DFT results

Task: estimate the PBEsol result for Cs2NiRhS4 in P2/m (1 + 1 superlattice).
Answer: electronic density of states near the Fermi level (within about 0.4 eV) 0.384 states/eV per atom, electron spin polarization in an energy window around EF 41.27 % and largest local magnetic moment (spin contribution) 0.602 Bohr magnetons

Task: estimate the r2SCAN with HSE06 band edges result for orthorhombic magnesium cadmium sulfide Mg2CdS3 in Fdd2.
Answer: Fermi-level limit for hole doping measured upward from the top of the valence band 0.40 eV and n-type doping limit (E_CBM − EF) -0.24 eV

Q: What does r2SCAN give for Y2Cu2O5 in C2/m (at 300 K)?
A: The a-axis phonon thermal conductivity κph is 2.4 W/(m·K), the κph ∥ b is 4.0 W/(m·K) and the lattice part of the thermal conductivity along c is 2.7 W/(m·K).

Q: What does r2SCAN+rVV10 shifted to the HSE06 gap give for monoclinic Gd3CI3 in P21/m?
A: The computed E_onset − Eg is 0.02 eV, the photon energy at which the direct absorption coefficient reaches 10 μm⁻¹ is 0.27 eV, the linear absorption coefficient (direct transitions, 589 nm) is 13 per μm and the ideal solar conversion efficiency of a 0.5 micron thick PV cell without phonon-assisted absorption is 2.7 %.

As measured, NaSn2As2 (R-3m) has a volume of 25.55 Å³/atom (diffraction).
Task: estimate the LDA result for rhombohedral sodium tin arsenide NaSn2As2 in R-3m.
Answer: atomic volume 24.5 A^3/atom

Q: What does DD-r2SCANH give for monoclinic Al2PON3 in P21/m?
A: The computed band gap Eg is 5.33 eV.

Task: estimate the r2SCANh, of the electrons alone, at long wavelengths result for monoclinic Ti2PoO6 in C2/m.
Answer: linear birefringence 0.148 and refractive index n 2.474

Q: What does HSE06 give for monoclinic CsTaAs2O8 in C2/m?
A: The computed band gap Eg is 5.05 eV.

Task: estimate the r2SCAN with HSE06 band edges result for a missing fluorine atom (v_{F}) in orthorhombic magnesium gallium fluoride MgGaF5 in C2221 (on the 8c site with fractional coordinates (0.2, 0.1, 1.0)) (remark: further charges may be stable).
Answer: number of unpaired electrons per defect of charge +1 0.00, number of unpaired electrons per defect of charge 0 1 and number of unpaired electrons per defect of charge -1 0.00

Task: estimate the r2SCAN result for tetragonal intermetallic InFeRh4Al2 in P4/mmm (remark: not the ground state).
Answer: elastic modulus C13 166.5 GPa, elastic modulus C33 267.8 GPa, elastic modulus C44 105.4 GPa, largest local magnetic moment (spin contribution) 3.483 Bohr magnetons, Poisson's ratio (Voigt–Reuss–Hill average) 0.324 and vL (polycrystal) 5.755 km s⁻¹

Task: estimate the r2SCAN+U result for hexagonal barium iron platinum oxide Ba3Fe2PtO9 in P63mc.
Answer: Ba 5p electron count per atom (filled states) 5.9, mean energy of the filled barium 5p states measured from the valence band edge -10.87 eV, Fe 3d electron count per atom (filled states) 5.7, mean energy of the filled iron 3d states measured from the valence band edge -5.88 eV, Pt 5d electron count per atom (filled states) 7.5 and mean energy of the filled platinum 5d states measured from the valence band edge -4.08 eV

Q: What does r2SCAN give for orthorhombic intermetallic YRhZn in Cmcm?
A: The density of electronic states at εF is 0.51 per eV per atom.

Task: estimate the PBEsol result for cubic intermetallic Rh7Zn in Fm-3m.
Answer: vL (polycrystal) 6.138 km s⁻¹, polycrystalline transverse sound velocity 3.397 km s⁻¹ and θD from elastic constants 473.6 K

Task: estimate the r2SCAN result for rhombohedral intermetallic La6CoIr2Au in R3 (remark: metallic, and in good metals electrons carry most of the heat).
Answer: bulk-to-shear modulus ratio 2.25, speed of sound (longitudinal) 2.57 km s⁻¹, shear wave velocity 1.36 km s⁻¹, vm 1.52 km s⁻¹, characteristic Debye temperature Θ 145 K and κL,min 0.30 W/(m·K)

Task: estimate the r2SCAN+SOC result for electrons in the conduction band of monoclinic indium gallium antimonide InGa2Sb3 in Cc (remark: The undoped crystal's own electrons and holes change the coefficient by 10 μV/K or more up to 10¹⁸ per cm³ at 600 K and up to 10¹⁹ at 900 K, and the second set's often at heavier doping and lower temperature too. Those values hang on the gap, and on giving electrons and holes the same relaxation time. r2SCAN usually makes a gap too narrow. HSE06 gives these bands a gap of 0.40 eV).
Answer: peak thermoelectric power factor per relaxation time at 300 K for a thermopower magnitude of 100 μV/K or more 13 ×10¹⁰ W/(m K² s)

Task: estimate the r2SCAN+rVV10 with HSE06 band edges result for a SrZnO2(001)/ZnO(11-20) stack, fit 3.
Answer: VBO (film − the substrate) -0.285 eV and CBO (film − the substrate) 1.05 eV

Q: What does r2SCAN give for orthorhombic intermetallic CeYPt2 in Amm2?
A: The N(EF) including spin-orbit coupling is 1.03 per eV per atom.

Q: What does r2SCAN+U and HSE06 give for triclinic FeTiO3 (iron(II) titanate) in P1?
A: The band center of the strongest IR absorption is 283 cm-1, the intensity of the strongest infrared line is 902 km/mol, the infrared intensity sum is 6015 km/mol and the ωLO,max is 777 cm-1.

Task: estimate the r2SCAN result for monoclinic hafnium selenide Hf2Se3 in C2/c.
Answer: interband contribution to ε2 at 0.5 eV 7.5, interband contribution to ε2 at 0.75 eV 4.7, interband contribution to ε2 at 1 eV 14, interband contribution to ε2 at 1.25 eV 17, interband contribution to ε2 at 1.5 eV 13 and interband contribution to ε2 at 2 eV 3.8

Q: What does PBEsol give for a neutral indium self-interstitial (In_{i}) in rhombohedral rubidium lithium indium chloride RbLi2InCl6 in R-3 (30-atom supercell)?
A: The total spin magnetic moment of the cell is 1 Bohr magnetons and the largest local magnetic moment (spin contribution) is 0.335 Bohr magnetons.

Experiment gives Ba2SrNpO6 (phase not stated) a formation enthalpy of -3122.5 kJ/mol (298.15 K).
Q: What does r2SCAN give for monoclinic barium strontium neptunium oxide Ba2SrNpO6 in P21/c?
A: The formation energy is -3.26 eV/atom.

Task: estimate the HSE06 result for Al on Ti's site next to interstitial H in anatase TiO2 in I41/amd (remark: the host may rearrange around Al_Ti(+1)).
Answer: binding energy (Fermi level at the host's own trapped hole's level, positive = bound) 0.04 eV

Q: What does r2SCAN give for Sc4AsS3 in I4/mmm?
A: The room-temperature resistivity is 27.0 micro-ohm cm.

Q: What does r2SCAN give for tetragonal yttrium iron nickel phosphide Y2FeNi3P4 in P-4m2?
A: The PDOS(EF) of yttrium 4d orbitals per eV per atom of Y is 0.53, the PDOS(EF) of iron 3d orbitals per eV per atom of Fe is 1.33, the PDOS(EF) of nickel 3d orbitals per eV per atom of Ni is 0.34 and the PDOS(EF) of phosphorus 3p orbitals per eV per atom of P is 0.19.